Simulation summary

Within DD-r²SCANH, rhombohedral RbIrS₂ (R3m) is found to have a theoretical band gap of 2.26 eV.
monoclinic AgRu(SO₄)₂ (C2/m) was studied in DFT (r2SCAN), where its theoretical band gap equals 0.74 eV.
MgZn5CdO7 (Cm) was studied in DFT (r2SCAN), where its volume equals 12.3 Å³/atom.
Ca2Ag5Al5 (Pmmm) was studied in DFT (r2SCAN), where its interband ε2 (0.5 eV) equals 90, its interband ε2 (0.75 eV) equals 44, its interband ε2 (1 eV) equals 22, its interband ε2 (1.25 eV) equals 14, its interband ε2 (1.5 eV) equals 15 and its interband ε2 (2 eV) equals 19.
monoclinic CdNb₂O₆ (C2/m) was studied in DFT (PBEsol), where its volume equals 13.2 Å³/atom.
orthorhombic Sc₄RhTe (Pnma) was studied in DFT (r2SCAN), where its electrons per atom (filled shells, Te 5p) equals 4.6 and its band centre from the Fermi level (filled shells, Te 5p) equals -4.49 eV.
Within r²SCAN+SOC, rhombohedral Bi₂TeS₂ (R3m) (remark: The undoped crystal's own electrons and holes change the coefficient by 10 μV/K or more up to 10¹⁸ per cm³ at 300 K, up to 10¹⁹ at 600 K and up to 10²⁰ at 900 K, and the second set's often at heavier doping and lower temperature too. Those values, of which some even have their sign reversed, hang on the gap, and on giving electrons and holes the same relaxation time. r2SCAN usually makes a gap too narrow. HSE06 gives these bands a gap of 0.31 eV) is found to have a undoped Seebeck coefficient (300 K) of -143 μV/K, a undoped Seebeck coefficient (600 K) of -77 μV/K and a undoped Seebeck coefficient (900 K) of -51 μV/K.
triclinic Ba₂RuO₆ (P1̄) was studied in DFT (r2SCAN), where its theoretical band gap equals 0.36 eV.
Na2YbCdSb2 (Pmc21) was studied in r²SCAN+SOC (remark: The undoped crystal's own electrons and holes change the coefficient by 10 μV/K or more up to 10²¹ per cm³ at 300 K, up to 10²¹ at 600 K and up to 10²¹ at 900 K, and the second set's often at heavier doping and lower temperature too. Those values, of which some even have their sign reversed, hang on the overlap, and on giving electrons and holes the same relaxation time. r2SCAN can close a real gap. HSE06 gives these bands a gap of 0.68 eV; The holes are so heavy that they may hop rather than move in bands, which the calculation assumes), where its undoped conductivity over relaxation time (300 K) equals 7.4 ×10¹⁸ per Ω m s, its undoped conductivity over relaxation time (600 K) equals 24 ×10¹⁸ per Ω m s and its undoped conductivity over relaxation time (900 K) equals 42 ×10¹⁸ per Ω m s.
tetragonal Nd₁₀OSe₁₄ (I4₁/acd) was studied in rVV10 (remark: 4f levels left out), where its theoretical least direct gap equals 1.40 eV.
cubic Sr₆PaO₈ (Fm3̄m) was studied in DFT (r2SCAN), where its field gradient Vzz (Sr) equals 5.31 ×10²¹ V/m², its field gradient's asymmetry (Sr) equals 0.54, its quadrupole coupling size (Sr) equals 39.1 MHz and its highest NQR line (Sr) equals 6.37 MHz.
Within r²SCAN+U, rhombohedral CsLi₂CeCl₆ (R3̄) is found to have an electrons per atom (filled shells, Cs 5p) of 6.0, a band centre from the valence band top (filled shells, Cs 5p) of -8.05 eV, an electrons per atom (filled shells, Ce 5d) of 1.6, an electrons per atom (filled shells, Ce 4f) of 1.2, a band centre from the valence band top (filled shells, Ce 4f) of -0.24 eV and an electrons per atom (filled shells, Cl 3p) of 5.6.
Within DFT (r2SCAN), tetragonal MnTaN (P4/nmm) is found to have a volume of 11.6 Å³/atom.
Within r²SCAN+U, monoclinic BiCo₂BP₂O₁₀ (P2₁/m) is found to have a Neel temperature of 8.0 K, a mean field temperature of 12 K, a Curie Weiss temperature of -1.9 K, a magnon bandwidth of 2.8 meV, a fastest magnon speed of 0.81 km/s and a slowest magnon speed of 0.45 km/s.
Within HSE12, rhombohedral W₂Co₃Cu (R3̄m) (remark: without LO-TO splitting) is found to have a top optical phonon of 418 cm-1.
Within DFT (r2SCAN), tetragonal Cu₂AlBSe₄ (I4̄) (temp. 300 K) is found to have a frequency below which heat is carried (50%) of 37 cm-1 and a frequency below which heat is carried (90%) of 73 cm-1.
A pair made of a C-for-O substitution and a F-for-O substitution (C_O–F_O) in c-In₂O₃ was studied in DFT (r2SCAN) (remark: the host may rearrange around C_O–F_O(+5); C_O–F_O(+5) may not be converged), where its metastable transition level above valence band (+6/+5) equals 0.05 eV and its metastable transition level above valence band (+5/+4) equals 1.28 eV.
Within r²SCAN+SOC, p-type carriers in orthorhombic Rb₂PO₃F (Pnma) (remark: The holes are so heavy that they may hop rather than move in bands, which the calculation assumes) is found to have a Seebeck coefficient at 600 K (doping 1e+18 per cm³) of 773 μV/K, a Seebeck coefficient at 600 K (doping 1e+19 per cm³) of 574 μV/K, a Seebeck coefficient at 600 K (doping 1e+20 per cm³) of 376 μV/K and a Seebeck coefficient at 600 K (doping 1e+21 per cm³) of 176 μV/K.
Within DFT (r2SCAN), orthorhombic Cu₂ZnAl₂ (Pmmn) is found to have a volume of 14.4 Å³/atom.
monoclinic Li₃SmY₂Se₆ (C2/m) was studied in r²SCAN shifted to the HSE06 gap, where its refractive index at 589 nm (perpendicular to the ab plane) equals 2.54, its refractive index at 589 nm (along a) equals 2.68 and its refractive index at 589 nm (along b) equals 2.68.
orthorhombic VPdPt (Fddd) was studied in hybrid DFT (HSE06) (remark: doubtful: it includes the strain energy of another functional's geometry), where its energy relative to the Pmmm order equals -7.131 meV/atom.
Within DFT (r2SCAN), the (110) surface of monoclinic Sr₃B₂S₆ (C2/c) (outermost layer Sr, subsurface S) is found to have a theoretical gap at face of 2.66 eV.
Within vdW-DF3-opt2, orthorhombic Pb₅Sn₅Se₉S (Pmc2₁) is found to have an exfoliation energy of 32.1 meV/Å².
monoclinic NpSi₂ (C2/c) (+3.6% uniaxial strain parallel to [010]) was studied in DFT (LDA), where its density of states within about 0.4 eV of the Fermi level equals 1.982 states/eV per atom and its largest spin moment on one atom equals 3.314 μB.
Ca2Pt5Si2 (P4/mmm) was studied in DFT (r2SCAN), where its theoretical band gap with spin-orbit coupling equals 0.00 eV.
PSF3 (Pmn21) was studied in rVV10, where its bulk modulus equals 9 GPa.
The H interstitial (Hᵢ) in ullmannite-type IrSbSe (in the growth regime where the defect forms most readily) was studied in r²SCAN with HSE06 band edges, where its formation energy with Fermi level at valence band top (charge +1) equals 0.53 eV, its formation energy with Fermi level at valence band top (charge 0) equals 2.28 eV and its formation energy with Fermi level at valence band top (charge -1) equals 3.49 eV.
tetragonal PdAuSn₄ (P4/mmm) was studied in DFT (r2SCAN), where its energy of formation equals -0.19 eV/atom.
cubic TlNi₂O₄ (Fd3̄m) (double counting: following, bands: r2scan, kelvin: 600, wavelength: 5000) was studied in r²SCAN+DMFT at 600 K with no U on the anions, where its paramagnet's gap in DMFT's optics equals 0.0 eV, its reflectance at 5000 nm by DMFT equals 75 %, its absorption coefficient at 5000 nm by DMFT equals 16.3 per μm, its weight of the conductivity under 0.5 eV by DMFT, as a share of the bands' equals 40 %, its solar absorptance of a flat surface by DMFT equals 69 % and its daylight transmittance of a metal's 10 nm film by DMFT equals 49 %.
hexagonal Na₂WO₄ (P6₃/mmc) was studied in r²SCANh, where its energy of formation equals -2.29 eV/atom. In the lab, Na2WO4 (Fd-3m) shows a formation enthalpy of -1545 kJ/mol (reaction calorimetry).
C2/m Hf2Te(001) on R-3m Sb2Te3(0001) was studied in r²SCAN+rVV10, where its shortest distance across equals 2.90 Å and its interface dipole equals -0.86 eV.
Within DFT (r2SCAN), Ba2Si3 (Cmcm) is found to have an energy of formation of -0.47 eV/atom.